Computed values

crystal & symmetry & system & functional & remark & result & measured \\
\hline
tetragonal CuGaSe$_{2}$(101) on cubic Si(100), coincidence cell 4 & - & - & r²SCAN+rVV10 & - & work of separation W$_{sep}$ 1.38 J/m2; shortest distance across the interface 2.23 Å; interface dipole -0.0676 eV & - \\
Mg4IrPtGe2 & P-6m2 & - & DFT-r2SCAN & - & occupation n_5d per Ir atom 8.5; iridium 5d band centre (filled states only, Fermi level at zero) -3.04 eV; occupation n_5d per Pt atom 9.2; platinum 5d band centre (filled states only, Fermi level at zero) -4.32 eV; occupation n_4s per Ge atom 1.6; germanium 4s band centre (filled states only, Fermi level at zero) -9.46 eV & - \\
Na3 Sc1 Te6 U2 & C2/m & - & r²SCAN+rVV10 shifted to the HSE06 gap & - & n(589 nm) at 31° from the b axis 1.83; refractive index for 589 nm light polarised at an angle of 31° to the a-axis 2.20; refractive index n for 589 nm light polarised almost normal to the a–b plane 2.64 & - \\
N2 O1 Ta1 Y1 & Ima2 & - & r²SCAN-L & - & hole effective mass (harmonic mean over directions) 1.599 m₀ & - \\
Br1 Cl1 F1 Sm1 & R3m & - & r²SCAN+rVV10 & - & centre-to-centre layer separation in the crystal 6.71 Å; shortest interatomic distance between layers 3.80 Å & - \\
La2 O6 Sr1 Zr1 & R-3 & - & r²SCAN+rVV10 & - & hole effective mass (harmonic mean over directions) 1.726 m₀ & - \\
Ti2Te3Se & Pm & - & r²SCAN+rVV10 & - & real part ε$_{1}$ of the complex permittivity for 633 nm light 3.8; imaginary part of the dielectric function at 633 nm 7.4 & - \\
CuAu(101) on top of TaN(11−20) (ε-TaN type) & - & - & r²SCAN+rVV10 & - & work of separation W$_{sep}$ 1.67 J/m2; work of adhesion W$_{ad}$ (at most 2γ_metal) 1.67 J/m2; contact angle θ 79 degrees; interfacial separation 2.07 Å & - \\
Ca1 F4 Pd1 & I-4m2 & - & r²SCAN shifted to the HSE06 gap & - & threshold energy for direct absorption of 1 per micrometer 4.14 eV; theoretical optical absorption onset relative to E$_{g}$ 0.12 eV; threshold energy for direct absorption of 10 per micrometer 4.36 eV; direct absorption coefficient at 589 nm 0.00 per μm; η$_{max}$ of an ideal 0.5 μm thick solar cell (direct transitions only) 0.0 % & - \\
Ba1 N2 Sn1 & I-42d & - & DFT-HSE06 & - & theoretical smallest valence-to-conduction band separation at the same k-point 2.51 eV; theoretical electronic band gap E$_{g}$ with SOC included 2.51 eV; theoretical spin-orbit-corrected direct band-gap energy 2.51 eV & - \\
Pt2 Sc2 Zn3 & C2/m & - & DFT-r2SCAN & - & ε″ (interband, 3 eV) 10; ε″ (interband, 5 eV) 8.9 & - \\
Mn4SnH2Si4B2O18 & P-1 & - & r²SCAN+U & - & Weiss temperature θ$_{W}$ -19 K & - \\
monoclinic zirconium oxide & - & C-for-O substitution adjacent to an O vacancy defect & DFT-HSE06 & shallow levels aren't counted & most negative stable charge state -2 e & - \\
glassy Te-Ge-Sb-Si-Se (21 at.% Ge, 19 at.% Sb, 12 at.% Si and 9.6 at.% Se, balance Te) & - & - & r²SCAN+D3 & a learned potential made the glass & formation energy per atom 0.005 eV/atom & - \\
Mg$_{3}$Al$_{2}$Si$_{3}$O$_{12}$ garnet & - & - & DFT-r2SCAN & - & bulk modulus K 175 GPa & bulk modulus 175 GPa (garnet, 298 K) \\
orthorhombic SrCaSi(001)/rhombohedral KNdS$_{2}$(0001) junction & - & - & r²SCAN+rVV10 with HSE06 band edges & 4f levels left out & valence band offset E$_{v}$(SrCaSi) − E$_{v}$(KNdS$_{2}$) 3.08 eV; conduction band offset E$_{c}$(SrCaSi) − E$_{c}$(KNdS$_{2}$) 0.848 eV & - \\
Co2 Gd4 Mg3 & P2/m & - & DFT-r2SCAN & - & surface energy γ of the lowest-energy face in its most stable termination 0.77 J/m2 & - \\
Al1 Bi1 Ga1 O6 Y1 & P2$_{1}$ & - & DFT-r2SCAN & - & G 97 GPa; modulus of elasticity in tension 250 GPa & - \\
SrScCmO4 & Cmc21 & - & DFT-r2SCAN & - & theoretical band gap 3.8 eV & - \\
MnTi(SO4)3 & R3c & - & r²SCAN+U and HSE06 & - & maximum longitudinal piezoelectric modulus e 0.16 C/m²; maximum longitudinal piezoelectric strain constant 3.4 pC/N; max. piezo charge constant d (shear mode) 6.6 pC/N; hydrostatic piezoelectric strain coefficient (magnitude) 1.1 pC/N; maximum g$_{33}$ over all directions 32.8 mV m/N; max. coupling kt² 0.3 % & - \\
Sc2InAlN4 & P4mm & - & M06-SX & - & theoretical band gap 1.6 eV & - \\
LiAlH4 & I41/a & - & DFT-r2SCAN & - & average volume per atom 9 Å³/atom & LiAlH4 (P21/c): volume 11.47 Å³/atom (diffraction) \\
Ga1 S1 Y2(101) surface & Cmcm & - & r²SCAN+rVV10 & - & γ$_{surf}$ 1.1 J/m2 & - \\
HfO2 & Pca21 & Sr on Hf's site & DFT-r2SCAN & - & (2-/0) thermodynamic transition level above the valence band edge 0.35 eV & - \\
Al15 C8 In1 S8 & C2 & - & r²SCANh & - & average volume per atom 15 Å³/atom & - \\
Ge1 Ru4 Si1 & Pmn2$_{1}$ & - & DFT-r2SCAN & - & Ge–neighbour distance averaged over the 10 closest atoms 2.614 Å & - \\
Bi1 Sb1 Sr1 Zn1 & I4/mmm & - & r²SCAN+rVV10 & - & 11 component of the elastic stiffness tensor in Voigt notation 88.3 GPa; 12 component of the elastic stiffness tensor in Voigt notation 41.2 GPa; 13 component of the elastic stiffness tensor in Voigt notation 22.5 GPa; 33 component of the elastic stiffness tensor in Voigt notation 52.8 GPa; 44 component of the elastic stiffness tensor in Voigt notation 22.1 GPa; 66 component of the elastic stiffness tensor in Voigt notation 39.4 GPa & - \\
Zn3Sn2O7 & Cmc21 & (100) surface & DFT-r2SCAN & - & γ$_{surf}$ 1.2 J/m2 & - \\
Cr1 Li4 Nb1 O6 & C2 & - & r²SCAN+U & - & theoretical band gap 3.0 eV & - \\
Hf$_{2}$Se (dihafnium selenide) & P6$_{3}$/mmc & - & DFT-PBEsol & - & near-Fermi-level density of states (DOS, window half-width ≈ 0.2 eV) 0.395 states/eV per atom & - \\
Ge5 La4 Si2 & P2/m & - & DFT-r2SCAN & metallic, and in good metals electrons carry most of the heat & B/G 1.65; longitudinal sound velocity v$_{L}$ 4.63 km/s; transverse elastic wave velocity v$_{t}$ 2.68 km/s; average sound velocity 2.97 km/s; Debye temperature T$_{D}$ 307 K; minimum phonon thermal conductivity 0.67 W/m·K & - \\
Hf4SnGe & P4/mcc & - & SevenNet-0 (machine-learned potential) & without LO-TO splitting & top zone-centre optical mode 263 1/cm & - \\